{"formula": "LiIrGa2", "sg": "Fm-3m", "case": "at 3 GPa", "xc": "PBEsol", "lowest ω_opt(Γ) (< 0 if imaginary) [cm-1]": 158.5, "coefficient of linear expansion at room temperature averaged over the three principal axes [ppm/°C]": 11.28, "overall Grueneisen parameter (T = 300 K)": 1.835, "C_p at room temperature [J/(mol K)]": 93.16, "third-law entropy at 298.15 K [J/(mol K)]": 128.64}
{"formula": "Mo3Ti", "sg": "Cmmm", "xc": "PET-OMAD-S (machine-learned potential)", "lowest ω_opt(Γ) (< 0 if imaginary) [cm-1]": 110.4, "coefficient of linear expansion at room temperature averaged over the three principal axes [ppm/°C]": 6.136, "overall Grueneisen parameter (T = 300 K)": 1.539, "C_p at room temperature [J/(mol K)]": 93.44, "third-law entropy at 298.15 K [J/(mol K)]": 115.04}
{"formula": "WB", "sg": "P-6m2", "xc": "PBEsol", "lowest ω_opt(Γ) (< 0 if imaginary) [cm-1]": 432.5, "coefficient of linear expansion at room temperature averaged over the three principal axes [ppm/°C]": 5.423, "overall Grueneisen parameter (T = 300 K)": 1.658, "C_p at room temperature [J/(mol K)]": 41.10, "third-law entropy at 298.15 K [J/(mol K)]": 49.68, "measured": "WB (I41/amd): linear thermal expansion coefficient 6.9 10⁻⁶/K (ceramic), heat capacity 33.52 J/(mol K) (298.16 K); WB (tetragonal, I41/amd): standard entropy 33.1 J/(mol K) (298 K)"}
{"formula": "In2BPSb2", "sg": "I-4m2", "xc": "PET-OMAD-S (machine-learned potential)", "lowest ω_opt(Γ) (< 0 if imaginary) [cm-1]": 50.80, "C_p at room temperature [J/(mol K)]": 135.54}
{"formula": "auricupride (Cu3Au)", "xc": "PBEsol", "lowest ω_opt(Γ) (< 0 if imaginary) [cm-1]": 126.3, "coefficient of linear expansion at room temperature averaged over the three principal axes [ppm/°C]": 13.80, "overall Grueneisen parameter (T = 300 K)": 2.262, "C_p at room temperature [J/(mol K)]": 98.68, "third-law entropy at 298.15 K [J/(mol K)]": 143.20, "measured": "linear thermal expansion coefficient 15.9 10⁻⁶/K (Cu3Au I, ordered, 293 K), heat capacity 24.5 J/(mol K) for Cu0.75Au0.25 (298.15 K, isothermal calorimetry), standard entropy 37.15 J/(mol K) for Cu0.75Au0.25 (S(298.15 K) - S(0) from isothermal calorimetry)"}
{"formula": "Cd2STe", "sg": "P3m1", "xc": "PBEsol", "lowest ω_opt(Γ) (< 0 if imaginary) [cm-1]": 29.90, "coefficient of linear expansion at room temperature averaged over the three principal axes [ppm/°C]": 4.448, "basal-plane linear expansion coefficient α_⊥ at room temperature [ppm/°C]": 6.537, "linear expansion coefficient α_∥c at room temperature [ppm/°C]": 0.269, "overall Grueneisen parameter (T = 300 K)": 0.477, "C_p at room temperature [J/(mol K)]": 95.64}
{"formula": "fluorite-type Ga2Pt", "xc": "PBEsol", "lowest ω_opt(Γ) (< 0 if imaginary) [cm-1]": 166.1, "coefficient of linear expansion at room temperature averaged over the three principal axes [ppm/°C]": 10.14, "overall Grueneisen parameter (T = 300 K)": 1.697, "C_p at room temperature [J/(mol K)]": 73.92, "third-law entropy at 298.15 K [J/(mol K)]": 118.80}
{"formula": "wurtzite CdS", "sg": "P63mc", "xc": "PBEsol", "lowest ω_opt(Γ) (< 0 if imaginary) [cm-1]": 44.09, "coefficient of linear expansion at room temperature averaged over the three principal axes [ppm/°C]": 3.553, "overall Grueneisen parameter (T = 300 K)": 0.422, "C_p at room temperature [J/(mol K)]": 46.34, "third-law entropy at 298.15 K [J/(mol K)]": 72.84, "measured": "linear thermal expansion coefficient 4.2 10⁻⁶/K (300 to 343 K), Grüneisen parameter 0.61 (298 K), heat capacity 47.6 J/(mol K) (300 K), standard entropy 17 cal/(mol K) (298.16 K)"}
{"formula": "wurtzite BeS", "sg": "P63mc", "xc": "PET-OMAD-S (machine-learned potential)", "lowest ω_opt(Γ) (< 0 if imaginary) [cm-1]": 154.0, "coefficient of linear expansion at room temperature averaged over the three principal axes [ppm/°C]": 5.534, "basal-plane linear expansion coefficient α_⊥ at room temperature [ppm/°C]": 4.826, "linear expansion coefficient α_∥c at room temperature [ppm/°C]": 6.949, "overall Grueneisen parameter (T = 300 K)": 0.724, "C_p at room temperature [J/(mol K)]": 36.32, "measured": "BeS (F-43m): heat capacity 34.1 J/(mol K) (298 K)"}
{"formula": "InGa2As2Sb", "sg": "I-4m2", "xc": "PBEsol", "lowest ω_opt(Γ) (< 0 if imaginary) [cm-1]": 52.14, "coefficient of linear expansion at room temperature averaged over the three principal axes [ppm/°C]": 6.126, "overall Grueneisen parameter (T = 300 K)": 0.714, "C_p at room temperature [J/(mol K)]": 142.50, "third-law entropy at 298.15 K [J/(mol K)]": 223.62}
{"formula": "cubic BaF2", "case": "P = 12 GPa", "xc": "PBEsol", "lowest ω_opt(Γ) (< 0 if imaginary) [cm-1]": 254.5, "coefficient of linear expansion at room temperature averaged over the three principal axes [ppm/°C]": 7.278, "overall Grueneisen parameter (T = 300 K)": 1.143, "C_p at room temperature [J/(mol K)]": 67.44, "third-law entropy at 298.15 K [J/(mol K)]": 82.14, "measured": "BaF2 (Fm-3m) at ambient pressure: Grüneisen parameter 1.8, heat capacity 72.221 J/(mol K) (298.15 K), standard entropy 23.03 cal/(mol K) (298 K)"}
{"formula": "γ-MoC", "sg": "P-6m2", "case": "at 2.5 GPa", "xc": "PBEsol", "lowest ω_opt(Γ) (< 0 if imaginary) [cm-1]": 554.9, "coefficient of linear expansion at room temperature averaged over the three principal axes [ppm/°C]": 3.604, "basal-plane linear expansion coefficient α_⊥ at room temperature [ppm/°C]": 3.752, "linear expansion coefficient α_∥c at room temperature [ppm/°C]": 3.309, "overall Grueneisen parameter (T = 300 K)": 1.457, "C_p at room temperature [J/(mol K)]": 34.58, "measured": "MoC (hexagonal) at ambient pressure: linear thermal expansion coefficient 5.76 10⁻⁶/K; MoC (phase not stated) at ambient pressure: linear thermal expansion coefficient 5.95 10⁻⁶/K (273 to 1073 K), heat capacity 30.88 J/(mol K) (298.15 K)"}
{"formula": "theta-CuAl2", "case": "P = 1.5 GPa", "xc": "PBEsol", "lowest ω_opt(Γ) (< 0 if imaginary) [cm-1]": 147.6, "coefficient of linear expansion at room temperature averaged over the three principal axes [ppm/°C]": 13.87, "basal-plane linear expansion coefficient α_⊥ at room temperature [ppm/°C]": 11.36, "linear expansion coefficient α_∥c at room temperature [ppm/°C]": 18.88, "overall Grueneisen parameter (T = 300 K)": 1.796, "C_p at room temperature [J/(mol K)]": 70.47, "measured": "CuAl2 (I4/mcm) at ambient pressure: linear thermal expansion coefficient 16.1 10⁻⁶/K, heat capacity 73.56 J/(mol K) (290 to 373 K, mean over 17-100 C)"}
{"formula": "InGaAlP3", "sg": "Imm2", "xc": "PET-OMAD-S (machine-learned potential)", "lowest ω_opt(Γ) (< 0 if imaginary) [cm-1]": 68.18, "coefficient of linear expansion at room temperature averaged over the three principal axes [ppm/°C]": 3.278, "overall Grueneisen parameter (T = 300 K)": 0.445, "C_p at room temperature [J/(mol K)]": 131.10, "third-law entropy at 298.15 K [J/(mol K)]": 165.48}
{"formula": "beta-tin Si", "sg": "I41/amd", "xc": "PBEsol", "lowest ω_opt(Γ) (< 0 if imaginary) [cm-1]": 124.3, "coefficient of linear expansion at room temperature averaged over the three principal axes [ppm/°C]": 11.83, "linear expansion coefficient α_∥c at room temperature [ppm/°C]": 25.88, "overall Grueneisen parameter (T = 300 K)": 1.644, "C_p at room temperature [J/(mol K)]": 22.92, "third-law entropy at 298.15 K [J/(mol K)]": 26.02, "measured": "Si (Fd-3m): Grüneisen parameter 0.44 (single crystal, 300 K), heat capacity 20 J/(mol K) (300 K); Si (diamond, Fd-3m): linear thermal expansion coefficient 2.5 10⁻⁶/K (300 K), standard entropy 18.8 J/(mol K) (298 K); Si (fcc, Fd-3m): linear thermal expansion coefficient 2.5 10⁻⁶/K (293 K)"}
{"formula": "hexagonal TiB2", "case": "P = 7.5 GPa", "xc": "PBEsol", "lowest ω_opt(Γ) (< 0 if imaginary) [cm-1]": 545.6, "coefficient of linear expansion at room temperature averaged over the three principal axes [ppm/°C]": 4.080, "basal-plane linear expansion coefficient α_⊥ at room temperature [ppm/°C]": 3.074, "linear expansion coefficient α_∥c at room temperature [ppm/°C]": 6.093, "overall Grueneisen parameter (T = 300 K)": 1.246, "C_p at room temperature [J/(mol K)]": 42.42, "measured": "TiB2 (P6/mmm) at ambient pressure: linear thermal expansion coefficient 8.1 10⁻⁶/K (commercial ceramic), linear thermal expansion coefficient 9.3 10⁻⁶/K (along c, 300 to 1073 K, push-rod dilatometry), heat capacity 10.58 cal/(mol K) (298 K); TiB2 (hexagonal, P6/mmm) at ambient pressure: linear thermal expansion coefficient 6.6 10⁻⁶/K (in the basal plane, 298 to 1273 K)"}